Computed values

formula; space group; system; method; result; expt.
hexagonal NbB2; -; -; r²SCAN; formation enthalpy -0.76 eV/atom; formation enthalpy = -59 kcal/mol (298 K)
Sn4S5Se3; Cm, No. 8; ordered, space group Cm, 54% unlike pairs; PBEsol0; computed band gap 2.13 eV; SnS1.25Se0.75 (alloy, P-3m1): optical gap = 1.71 eV (300 K, piezoreflectance)
Cs2AgSbCl6 double perovskite; Fm-3m; -; r²SCAN with spin-orbit coupling; r²SCAN band gap including spin–orbit coupling 1.54 eV; -
Ca3MgCo2Ni6; Pm, No. 6; -; r²SCAN; "largest local moment 1.77 μB; volume magnetization μ_0M 0.31 T; absolute value of the spin polarization at E_F 41 %; energy by which FM order is favored over the best competing order 69 meV per magnetic atom"; -
fluorite CdF2; Fm-3m; +2.4% biaxial strain in the (001) plane; WC; CBM effective mass 0.37 mₑ; unstrained CdF2 (Fm-3m): electron mass = 0.4 m_e
rocksalt ScS; -; uniaxially strained by +2.4% along [001], zero transverse strain; r²SCAN; "ab-plane ρ × λ 8.590 10⁻¹⁶ Ω m²; ρλ along the c-axis 9.118 10⁻¹⁶ Ω m²; ΔE vs. the undeformed cell 7.164 meV/atom; uniaxial stress (+ tensile, − compressive) 5.184 GPa"; -
InGaN2; R-3m, No. 166; -3% (0001) biaxial strain; PET-OMat-S (machine-learned potential); atomic volume 10.9 Å^3/atom; -
ScTiO3; Pnma, No. 62; -; r²SCAN; "calculated density 4.48 g cm⁻³; energy relative to the most stable decomposition products 72 meV/atom; E_coh 6.89 eV/atom"; -
zinc-blende BeS; F-43m; -; r²SCAN; magnetic moment per atom 0.00 μB per atom; -
Y2BiI; R-3m; -; r²SCAN; formation enthalpy -0.91 eV/atom; -
TaNbC2; P4/mmm, No. 123; (110) surface, d_slab = 4.4 Å; LDA; computed band gap 0.00 eV; -
beta-Ga2O3; -; -; GGA-PBEsol; "lattice constant a 12.28 Å; unit cell dimension b 3.050 Å; cell length c 5.814 Å"; a = 4.982, c = 13.433 Å (298 K, on the paper's own axes)